Calculated properties

Within r²SCAN+rVV10, CH4N3Rb (Pnma) is found to have a one-dimensional rms displacement of Rb atoms at 0 K of 0.054 Å, a one-dimensional rms displacement of C atoms at 0 K of 0.060 Å, a one-dimensional rms displacement of N atoms at 0 K of 0.075 Å and a one-dimensional rms displacement of H atoms at 0 K of 0.134 Å. rhombohedral Na<sub>6</sub>PoO<sub>6</sub> (R-3) was studied in r²SCAN shifted to the HSE06 gap, where its ordinary-ray index of refraction at a wavelength of 589 nm equals 1.83 and its refractive index along the c axis at 589 nm equals 1.88. cubic intermetallic ScRhIr<sub>6</sub> (Fm-3m) was studied in r2SCAN meta-GGA, where its density of states at the Fermi level with spin-orbit coupling equals 0.69 per eV per atom and its cohesive energy per atom with spin-orbit coupling (SOC) equals 6.32 eV/atom. Experiment gives Sc3OsC4 (Immm) a volume of 11.51 Å³/atom (293 K, diffraction). orthorhombic Sc<sub>3</sub>OsC<sub>4</sub> (scandium osmium carbide) (Immm) was studied in r²SCAN+rVV10, where its mean atomic volume equals 11.5 Å^3/atom. monoclinic Tl<sub>4</sub>VF<sub>7</sub> (thallium vanadium fluoride) (C2/m) was studied in r²SCAN+U, where its mean Bader basin volume V<sub>Bader</sub> of Tl equals 30.2 Å3, its mean Bader basin volume V<sub>Bader</sub> of V equals 7.7 Å3 and its mean Bader basin volume V<sub>Bader</sub> of F equals 14.7 Å3. monoclinic LiRbCN<sub>2</sub> (P2/c) was studied in r²SCAN shifted to the HSE06 gap, where its long-wavelength index of refraction equals 1.77, its high-frequency relative permittivity equals 3.12, its 589 nm refractive index equals 1.80, its Δn (long-wavelength limit) equals 0.283, its birefringence (λ = 589 nm) equals 0.308 and its Abbe number V<sub>d</sub> equals 32. Within r²SCAN+rVV10, rhombohedral Cs<sub>3</sub>PaPu<sub>3</sub>Se<sub>8</sub> (cesium protactinium plutonium selenide) (R-3m) is found to have an elastic constant C<sub>11</sub> of 61.2 GPa, an elastic constant C<sub>12</sub> of 17.2 GPa, an elastic constant C<sub>13</sub> of 18.4 GPa, an elastic constant C<sub>33</sub> of 53.5 GPa, an elastic constant C<sub>44</sub> of 16.2 GPa and an elastic constant C<sub>14</sub> of -6.8 GPa. Within r2SCAN meta-GGA, amorphous Zr53Cu20Ni16Ta11 (remark: a learned potential made the glass) is found to have a density ρ of 8.22 g/cm3. monoclinic Rb<sub>2</sub>La<sub>2</sub>TiS<sub>6</sub> (rubidium lanthanum titanium sulfide) (C2/m) was studied in r²SCAN+rVV10, where its electron effective mass m* equals 3.60 m_e. Within r2SCAN meta-GGA, Sc2PtAu (Pmc21) is found to have a first-neighbor distance r(Sc–Pt) of 2.70 Å and a first-neighbor distance r(Sc–Au) of 2.78 Å. Within HSE06 hybrid DFT, hexagonal PrP<sub>3</sub>O<sub>9</sub>·3H<sub>2</sub>O (P-6) is found to have a high-frequency relative permittivity of 2.46, a refractive index n of 1.57, an optical anisotropy Δn of 0.049, a below-bandgap Fresnel reflectance of 0.049 and an α<sub>el</sub> of 18.5 Å³ per formula unit. Within r²SCAN+U, chenite Pb<sub>4</sub>CuS<sub>2</sub>O<sub>14</sub>H<sub>6</sub> is found to have a local magnetic moment on Cu of 0.73 μB. triclinic C<sub>16</sub>H<sub>14</sub>FeN<sub>6</sub>S<sub>4</sub> (P-1) was studied in r²SCAN+rVV10, where its G-modulus equals 7.0 GPa, its Young's modulus of elasticity equals 18.7 GPa, its Poisson ratio equals 0.33, its density ρ equals 1.63 g/cm3, its bulk modulus under hydrostatic loading equals 17.0 GPa and its universal anisotropy index (5G_V/G<sub>R</sub> + K<sub>V</sub>/K<sub>R</sub> − 6) equals 4.5. VO(AsO4) (P21/c) (at 600 K) was studied in r²SCAN+rVV10, where its median heat-carrier MFP equals 13 nm, its median heat-carrier speed equals 2.8 km/s and its median lifetime of heat-carrying phonons equals 3.7 ps. Within r²SCAN+rVV10, Cs2BaPb2S4 (C2/m) is found to have a mean Bader basin volume V<sub>Bader</sub> of Cs of 38.6 Å3, a mean Bader basin volume V<sub>Bader</sub> of Ba of 26.6 Å3, a mean Bader basin volume V<sub>Bader</sub> of Pb of 28.4 Å3 and a mean Bader basin volume V<sub>Bader</sub> of S of 36.8 Å3. Within DFT-LDA, orthorhombic AgPdO<sub>2</sub> (silver palladium oxide) (Pmmm) is found to have a DOS within ~0.2 eV of E<sub>F</sub> of 0.436 states/eV per atom, an avg. Fermi velocity v<sub>F</sub> of 3.311 10⁵ m/s, a Drude ħω_p (rms average over x, y and z) of 3.329 eV and a (ρλ)_avg over directions of 17.12 10⁻¹⁶ Ω m². hexagonal Sr<sub>3</sub>Ba<sub>3</sub>As<sub>2</sub>P<sub>4</sub> (P-62m) was studied in r²SCAN+rVV10 shifted to the HSE06 gap, where its long-wavelength index of refraction equals 2.66, its high-frequency relative permittivity equals 7.09, its 589 nm refractive index equals 3.32, its Δn (long-wavelength limit) equals 0.472, its birefringence (λ = 589 nm) equals 1.184 and its direct-transition absorption onset at α = 1 × 10⁴ cm⁻¹ equals 1.80 eV. Within GGA-PBEsol, rhombohedral CdGePAs (R3m) is found to have a lowest zone-centre optic mode frequency (negative when imaginary) of 51.26 cm-1. Within r²SCAN+rVV10, recoil-free γ-ray resonance absorption by antimony-121 in cubic Pa<sub>3</sub>Sb<sub>4</sub> (protactinium antimonide) (I-43d) is found to have a Sb isomer shift δ (vs. InSb) of 0.88 mm/s, a Mössbauer quadrupole coupling of antimony of 1.59 mm/s, an electric field gradient (EFG) V<sub>zz</sub> at antimony nuclei of -3.62 ×10²¹ V/m² and a η<sub>Q</sub>(Sb) of 0.00. NiO6TeTi (P42nm, No. 102) was studied in r²SCAN+U, where its mean atomic volume equals 10.8 Å^3/atom. orthorhombic HfCoP (hafnium cobalt phosphide) (Pnma) was studied in r2SCAN meta-GGA, where its size of the Co NMR quadrupolar coupling C<sub>Q</sub> equals 19.7 MHz, its Co NQR frequency ν<sub>NQR</sub> (highest line) equals 4.19 MHz, its electric field gradient (EFG) V<sub>zz</sub> at phosphorus nuclei equals 3.09 ×10²¹ V/m² and its η<sub>Q</sub>(P) equals 0.00. Within r²SCAN+rVV10, Rb2LiYbCl6 (Fm-3m) is found to have an electron density-of-states effective mass of 13 m_e, an effective density of states at the conduction band edge at 300 K of 1.2e+21 cm^-3, a m<sub>h</sub>* of 2.7 m_e, a hole density-of-states effective mass of 7.8 m_e, an effective valence band density of states (300 K) of 5.5e+20 cm^-3 and an energy offset ΔE to the next same-spin valence band of 0.00 eV. Sr2Ir3O9 (I23) was studied in r2SCAN meta-GGA, where its G-modulus equals 61.1 GPa, its Young's modulus of elasticity equals 153 GPa, its Poisson ratio equals 0.25, its density ρ equals 7.72 g/cm3, its bulk modulus under hydrostatic loading equals 102 GPa and its universal anisotropy index (5G_V/G<sub>R</sub> + K<sub>V</sub>/K<sub>R</sub> − 6) equals 0.88. orthorhombic NiPtSi<sub>2</sub> (nickel platinum silicide) (Pmn2<sub>1</sub>) was studied in HISS+SOC, where its calculated bandgap equals 0.00 eV. Ta<sub>0.31</sub>Hf<sub>0.28</sub>Ti<sub>0.21</sub>Ge<sub>0.2</sub>O<sub>2.155</sub> glass was studied in r²SCAN+rVV10 (remark: a learned potential made the glass), where its density ρ equals 6.60 g/cm3. Within r2SCAN meta-GGA, recoil-free γ-ray resonance absorption by tin-119 in tetragonal intermetallic Hf<sub>3</sub>Sn (I4/mmm) is found to have a δ<sub>IS</sub> (Sn, rel. to CaSnO<sub>3</sub> or SnO<sub>2</sub>) of 1.42 mm/s, a Sn Mössbauer ΔE<sub>Q</sub> of -0.14 mm/s, an electric field gradient (EFG) V<sub>zz</sub> at tin nuclei of 1.69 ×10²¹ V/m² and a η<sub>Q</sub>(Sn) of 0.00. Within r2SCAN meta-GGA, tetragonal intermetallic La<sub>2</sub>Ga<sub>2</sub>Sn (P4/mbm) is found to have a hyperbolic bandwidth of 0.00 eV and an average interband dielectric loss factor ε″ over the 800–2500 nm band of 42. Within r²SCAN shifted to the HSE06 gap, rhombohedral LiBi<sub>2</sub>TaS<sub>6</sub> (lithium bismuth tantalum sulfide) (R3) is found to have a long-wavelength index of refraction of 3.19, a high-frequency relative permittivity of 10.2, a 589 nm refractive index of 4.25, a Δn (long-wavelength limit) of 0.258, a birefringence (λ = 589 nm) of 0.575 and a direct-transition absorption onset at α = 1 × 10⁴ cm⁻¹ of 1.93 eV. Within HSE06 hybrid DFT, a S vacancy (VS) in rhombohedral InCdPS (R3m) is found to have a charge-state transition level (+2/0) referenced to the VBM of 0.77 eV and a charge-state transition level (+2/0) under the CBM of 0.81 eV. Within r2SCAN meta-GGA, tetragonal La<sub>2</sub>Ni<sub>4</sub>GaP<sub>3</sub> (lanthanum nickel gallium phosphide) (P-4m2) is found to have a Fermi-level DOS projected onto La 5d orbitals (per eV per La atom) of 0.44, a Fermi-level DOS projected onto La 4f orbitals (per eV per La atom) of 0.093, a Fermi-level DOS projected onto Ni 3d orbitals (per eV per Ni atom) of 0.55, a Fermi-level DOS projected onto Ga 4s orbitals (per eV per Ga atom) of 0.090, a Fermi-level DOS projected onto Ga 4p orbitals (per eV per Ga atom) of 0.30 and a Fermi-level DOS projected onto P 3p orbitals (per eV per P atom) of 0.29. SrSiP (P4/nmm) was studied in HSE06 hybrid DFT, where its lowest zone-centre optic mode frequency (negative when imaginary) equals -81.17 cm-1. Within r²SCAN with HSE06 band edges, a native Al interstitial (Al<sub>i</sub>) in monoclinic Al<sub>4</sub>TiO<sub>8</sub> (aluminum titanium oxide) (C2/m) (under the most favorable growth conditions for the defect) (remark: further charges may be stable) is found to have an E<sub>f</sub>(q = +3, E<sub>F</sub> = E<sub>VBM</sub>) of -8.51 eV and an E<sub>f</sub>(q = +2, E<sub>F</sub> = E<sub>VBM</sub>) of -5.88 eV.